First-principles data

| Crystal | Symmetry | System | measured | Functional | Remark | Result |
|---|---|---|---|---|---|---|
| Hf1 P2 Sr1 | R3m | (112̄0) surface plane, 11.5 Å slab | - | DFT-PBEsol | - | density of states within about 0.2 eV of the Fermi level 0.137 states/eV per atom |
| alpha-BiB3O6 | C2 | - | - | DFT-r2SCAN | - | electron mass (normal to the ab plane) 0.61 m_e; electron mass (along a) 1.1 m_e; electron mass (along b) 1.2 m_e |
| B2 HfRu | Pm3̄m | - | a = 3.225 Å (diffraction) | revTPSS | - | lattice constant a 3.210 Å |
| La3 Sc1 Se6 | Cmc2₁ | - | - | DFT-HSE06 | - | calculated band gap 2.74 eV |
| C₆H₇NO₂S | Pc | F at the O position (F_O), 2a (0.65, 0.28, 0.61) | - | DFT-HSE06 | - | transition level above valence band (+1/-1) 2.13 eV; transition level below conduction band (+1/-1) 2.80 eV |
| Cu4 Sn1 Te4 | C2/m | - | - | r2SCAN+rVV10 | - | volume 25.0 Å³ per atom |
| Mn4Ni4GeSi3 | Pm | - | - | DFT-r2SCAN | - | states at the Fermi level per eV per atom of its element (Mn 3d) 0.41; states at the Fermi level per eV per atom of its element (Ni 3d) 0.22; states at the Fermi level per eV per atom of its element (Ge 4s) 0.023; states at the Fermi level per eV per atom of its element (Ge 4p) 0.17; states at the Fermi level per eV per atom of its element (Si 3p) 0.17 |
| Ba1 Hf1 O8 Sb2 | C2/m | (001) in-plane biaxial strain of -0.75% | - | DFT-HSE06 | - | lattice constant a 8.809 Å; lattice constant b 5.881 Å; lattice constant c 8.040 Å; density 5.485 g/cm³; mean distance to the nearest neighbour 1.950 Å; shortest distance from Hf to its first shell of neighbours 2.022 Å |
| WS2 on MoTe2 | - | - | - | r2SCAN+rVV10 with HSE06 band edges | this method failed a lab check: barrier for holes | hole barrier from the lower sheet into the upper 0.738 eV |
| Cu1 Ge3 Y1 | P2/m | - | - | DFT-r2SCAN | - | states at the Fermi level per eV per atom of its element (Y 4d) 0.27; states at the Fermi level per eV per atom of its element (Cu 3d) 0.060; states at the Fermi level per eV per atom of its element (Ge 4s) 0.040; states at the Fermi level per eV per atom of its element (Ge 4p) 0.14 |
| Ag1 C1 Fe1 Sc2 | P4/mmm | - | - | DFT-r2SCAN | - | field gradient Vzz (Sc) -7.76 ×10²¹ V/m²; field gradient's asymmetry (Sc) 0.22; quadrupole coupling size (Sc) 41.3 MHz; highest NQR line (Sc) 8.80 MHz; field gradient Vzz (Fe) -11.3 ×10²¹ V/m²; field gradient's asymmetry (Fe) 0.00 |
| C₇H₁₅NO₁₀Zn | P1̄ | - | - | r2SCAN+rVV10 shifted to the HSE06 gap | - | refractive index at long wavelengths 1.66; electronic permittivity 2.75; refractive index at 589 nm 1.68; birefringence at long wavelengths 0.268; birefringence at 589 nm 0.298; Abbe number 33 |
| Cu2 Ge1 Hg1 Se2 Te2 | P1 | - | - | PET-MAD-S 1.6 (machine-learned potential) | - | shear modulus (Hill average) 20.88 GPa; Young's modulus (Hill average) 55.44 GPa; highest zone-centre vibration of the computed cell 242.0 cm⁻¹; energy relative to the Fmm2 order -2.017 meV/atom; Poisson's ratio (Hill average) 0.328; longitudinal speed of sound in a polycrystal 3.541 km/s |
| Ba1 In2 Pt3 | P6/mmm | - | - | DFT-r2SCAN | metallic, and in good metals electrons carry most of the heat | bulk over shear modulus 2.21; longitudinal sound speed 3.83 km/s; transverse sound speed 2.04 km/s; mean sound speed 2.28 km/s; Debye temperature 243 K; minimum lattice thermal conductivity 0.57 W/(m K) |
| Cu1 In3 Y8 | P6₃mc | - | - | DFT-r2SCAN | - | formation energy -0.42 eV per atom |
| Au1 Ba1 Te2 | I4̄2d | - | - | r2SCAN+rVV10 | - | resistivity times mean free path along worst axis 403 ×10⁻¹⁶ Ω m² |
| P4 Rh6 Sc1 | P6̄ | - | - | DFT-r2SCAN | - | ratio of the second-greatest to the greatest of the three principal plasma energies 0.50; share of sunlight that a flat surface absorbs 49 %; transmittance of daylight through a film 10 nm thick 21 %; plasmonic quality −ε1/ε2 at 633 nm 0.00; reflectance at 633 nm 48 %; contrast of the reflectance between polarisations at 633 nm 4 points |
| Ag1 B3 F12 | R3c | - | - | DFT-r2SCAN | - | site moments (Ag) 0.90 μB |
| Be1 Cd4 S5 | I4̄ | - | - | HSE06, with r2SCAN's spin-orbit correction | - | calculated band gap in the photodiode 2.62 eV |
| O3 Sc2 | R3̄c | - | - | AFQMC on cohesion (against r2SCAN) | - | correction by AFQMC to the cohesive energy -0.06 eV per atom |
| Cs1 Pb1 Se3 | P1̄ | - | - | DFT-r2SCAN | without LO-TO splitting | highest zone-center phonon frequency 247 cm⁻¹ |
| NiPt3B | R-3m | - | - | DFT-r2SCAN | - | mean Bader basin volume (Ni) 12.3 Å³; mean Bader basin volume (Pt) 16.9 Å³; mean Bader basin volume (B) 5.6 Å³ |
| C₁₆H₁₂Cl₂HgN₄O₂ | P1̄ | - | - | r2SCAN+rVV10 | - | elastic constant (C24) -1.6 GPa; elastic constant (C25) -2.2 GPa; elastic constant (C26) -1.8 GPa; elastic constant (C34) -3.2 GPa; elastic constant (C35) -7.7 GPa; elastic constant (C36) -1.3 GPa |
| Nb9 V1 | R3̄m | - | - | DFT-r2SCAN | - | density 8.33 g/cm³; energy above competing phases 22 meV/atom; cohesive energy 6.22 eV/atom; states at Fermi level 1.23 per eV per atom |
| Sb2 Sn1 Sr1 | I4/mcm | - | - | r2SCAN+rVV10 | - | reflectance (450 nm) 47 %; reflectance (550 nm) 49 %; reflectance (633 nm) 48 %; reflectance (650 nm) 47 % |
| Mo2 N4 Zr1 | Cc | (311̄) surface plane | - | DFT-r2SCAN | may be polar | surface energy 2.56 J/m² |
| β-NaVO₃ | Pnma | - | - | r2SCAN + spin-orbit coupling | - | valence spin splitting 0.00 meV; valence spin splitting coefficient α 0.00 eV Å; conduction spin splitting 0.00 meV; conduction spin splitting coefficient α 0.00 eV Å |
| S1 Se1 W1 | P3̄m1 | vanadium at the W position, at the chemical potential limit most favorable to the defect | - | r2SCAN+rVV10 with HSE06 band edges | - | formation energy with Fermi level in mid gap -0.13 eV |
| Ca5 S4 Se1 | C2/m | CB electrons | - | HSE06 + spin-orbit coupling | - | Seebeck coefficient at 600 K (doping 1e+18 per cm³) -584 μV/K; Seebeck coefficient at 600 K (doping 1e+19 per cm³) -387 μV/K; Seebeck coefficient at 600 K (doping 1e+20 per cm³) -198 μV/K; Seebeck coefficient at 600 K (doping 1e+21 per cm³) -62 μV/K |
| Dy1 Na1 Se2 | R3̄m | Br at the Se position (Br_Se), at the chemical potential limit most favorable to the defect | - | r2SCAN+rVV10 with HSE06 band edges | - | formation energy with Fermi level in mid gap -0.44 eV |
| F12 H7 Ir1 | C2/m | - | - | r2SCAN+rVV10 shifted to the HSE06 gap | - | calculated onset above band gap 1.07 eV; onset of direct absorption at 10 per μm 5.14 eV; direct absorption at 589 nm 0.14 per μm; efficiency of an ideal solar cell 0.5 μm thick by direct absorption 1.4 % |
| Fe1 O6 Pt1 Sr2 | P2₁/c | for T = 300 K | - | r2SCAN+U | - | cubic forces at classical thermal displacements percent of harmonic 16; four phonon percent of heat carrying phonons scattering 16; tunnelling percent of conductivity 17 |